We ran r²SCAN+rVV10 on perovskite YScO3(100) on an orthorhombic GeSe(001) substrate and found that its work of separation is 0.848 J/m², its shortest distance across is 1.88 Å and its interface dipole is -0.220 eV.
When KSn3As3 (space group Pnma) is calculated with r²SCAN+rVV10, the formation energy is -0.3 eV per atom.
When MoTiZrO6 (space group No. 7) is calculated with hybrid DFT (HSE06), the electronic permittivity is 5.84, the refractive index is 2.42, the birefringence is 0.133, the reflectance below the gap is 0.172 and the electronic polarisability is 15.4 Å³ per formula unit.
Measurements on Ga2O3 (C2/m) find a Debye temperature of 738 K. When monoclinic gallium oxide is calculated with DFT (r2SCAN), the bulk over shear modulus is 2.29, the longitudinal sound speed is 6.98 km/s, the transverse sound speed is 3.67 km/s, the mean sound speed is 4.10 km/s, the Debye temperature is 557 K and the minimum lattice thermal conductivity is 1.7 W/(m K).
We ran DFT-PBEsol on NbZrAs2 (space group No. 186) and found that its elastic constant C33 is 213.8 GPa, its elastic constant C44 is 129.8 GPa, its Poisson's ratio (Hill average) is 0.295, its longitudinal speed of sound in a polycrystal is 5.642 km/s, its transverse speed of sound in a polycrystal is 3.044 km/s and its elastic Debye temperature is 380.8 K.
When Y4InSe3 (space group Cmmm) is calculated with r²SCAN+rVV10, the resistivity times mean free path along worst axis is 27.1 ×10⁻¹⁶ Ω m².
We ran r²SCAN+rVV10 on Ta2AuCuSe5 (space group No. 10) and found that its volume is 23 Å³ per atom.
When BeLiN (space group No. 14) is calculated with DFT (r2SCAN), the mean Bader basin volume (Li) is 3.0 Å³, the mean Bader basin volume (Be) is 1.7 Å³ and the mean Bader basin volume (N) is 20.5 Å³.
When zirconium diselenide (ZrSe2) (space group No. 166) (at a pressure of 1 GPa) is calculated with r²SCAN+D3(BJ), the volume is 25 Å³ per atom.
We ran DFT (r2SCAN) on Rh2Ca3As4 (space group No. 12) and found that its elastic constant (C46) is 15.5 GPa.
We ran r²SCAN+rVV10 on BiScCa (space group No. 129) and found that its states at Fermi level with spin-orbit coupling is 0.71 per eV per atom.
We ran r²SCAN+rVV10 on orthorhombic V2MoO8(010) on a rhombohedral MoS2(0001) substrate and found that its work of separation is 0.27 J/m², its shortest distance across is 2.96 Å and its interface dipole is 1.12 eV.
In the lab, unstrained CuNbO3 (C2/m) shows a band gap of 1.89 eV (powder, diffuse reflectance). When CuNbO3 (space group C2/m) (+3% biaxial strain in the (100) plane, other dimensions held) is calculated with hybrid DFT (HSE06), the calculated band gap is 2.4 eV.
We ran DFT (r2SCAN) on PdK2O2 (space group No. 71) and found that its quadrupole coupling size (O) is 5.14 MHz and its highest NQR line (O) is 1.45 MHz.
We ran r²SCAN+rVV10 on BiZnSr2Sb (space group No. 36) and found that its rms displacement along one axis at 0 K (Sr) is 0.048 Å, its rms displacement along one axis at 0 K (Zn) is 0.052 Å, its rms displacement along one axis at 0 K (Bi) is 0.038 Å and its rms displacement along one axis at 0 K (Sb) is 0.039 Å.
We ran r²SCAN+rVV10 shifted to the HSE06 gap on CsLuZnSe3 (space group Cmcm) and found that its refractive index at long wavelengths is 2.30, its electronic permittivity is 5.30, its refractive index at 589 nm is 2.42, its birefringence at long wavelengths is 0.116, its birefringence at 589 nm is 0.145 and its Abbe number is 14.
When Am2GeMoO8 (space group I-4) is calculated with DFT (r2SCAN), the energy above hull is 0.0 meV/atom, the cohesive energy is 5.69 eV/atom, the density is 8.49 g/cm³ and the formation energy with spin-orbit coupling is -2.647 eV/atom.
When B6P5As (space group No. 8) is calculated with GFN1-xTB (tight binding) (remark: doubtful), the electron effective mass is 0.49 electron masses.
When Ga2Ni9Mo (space group No. 123) is calculated with DFT (r2SCAN), the nearest neighbours (Ni–Ga) is 2.47 Å, the nearest neighbours (Ni–Ni) is 2.50 Å and the nearest neighbours (Mo–Ni) is 2.51 Å.
When MnMg2Rb3Cl9 (space group No. 164) is calculated with r²SCAN+U+rVV10 shifted to the HSE06 gap, the refractive index at long wavelengths is 1.71, the electronic permittivity is 2.92, the refractive index at 589 nm is 1.73, the birefringence at long wavelengths is 0.000, the birefringence at 589 nm is 0.000 and the Abbe number is 46.
We ran DFT (r2SCAN) on In3Mg2Y (space group No. 123) and found that its formation energy is -0.4 eV per atom.
We ran r²SCAN+U, scaled to measurement on Li2SrBr4 (space group P-1) (ion: Mn2+, site: Sr) and found that its energy of Mn²⁺'s emission from r2SCAN+U is 2.13 eV.
We ran DFT (r2SCAN) on a (-111)-oriented PdK2S8O26 surface (space group No. 2) (half a plane of O termination above O, from the bulk band edges) and found that its surface electron affinity is 5.6 eV.
We ran r²SCAN + SOC on electrons in In4Te3 (space group Pnnm) (remark: The undoped crystal's own electrons and holes change the coefficient by 10 μV/K or more up to 10¹⁸ per cm³ at 600 K and up to 10¹⁹ at 900 K, and the second set's often at heavier doping and lower temperature too. Those values hang on the gap, and on giving electrons and holes the same relaxation time. r2SCAN usually makes a gap too narrow. HSE06 gives these bands a gap of 0.44 eV) and found that its highest power factor over relaxation time (300 K) is 11 ×10¹⁰ W/(m K² s), its highest power factor over relaxation time (600 K) is 32 ×10¹⁰ W/(m K² s) and its highest power factor over relaxation time (900 K) is 50 ×10¹⁰ W/(m K² s).